Computed values

* CoSn(BO3)2 in R-3, rhombohedral: r2SCAN+U (remark: without LO-TO splitting) maximum zone-center phonon frequency (no LO-TO splitting) 1242 cm⁻¹
* HfSnS2 in R-3m, rhombohedral: AM05 DOS near E_F (about ±0.4 eV) 0.426 states/eV per atom
* NbCoCu4 in F-43m: r2SCAN frequency of the lowest Γ-point optical mode (negative values denote imaginary frequencies) 81.00 cm⁻¹
* CuCdAlS3 in Cm, +1% biaxial strain in the (001) plane: r2SCAN frequency of the lowest Γ-point optical mode (negative values denote imaginary frequencies) 60.92 cm⁻¹
* ordered GaP0.6Sb0.4 in R3m, rhombohedral, (11-20)-plane biaxial strain: +3%, cell clamped out of plane: HSE06 strain energy per atom 22.16 meV per atom, mean in-plane stress σ_∥ (positive = tensile) 4.608 GPa
* La2Sc2Sn2O in I4/mmm: r2SCAN magnetic moment 0.26 μB per atom
* Th3N4 in R-3m: HSE06 mean atomic volume 16.8 Å³ per atom [experimental value: volume = 16.96 Å³/atom (diffraction)]
* Hf3Zn2 in P4/mmm: r2SCAN reflectivity (450 nm) 55 %, reflectivity (550 nm) 54 %, reflectivity (633 nm) 54 %, reflectivity (650 nm) 54 %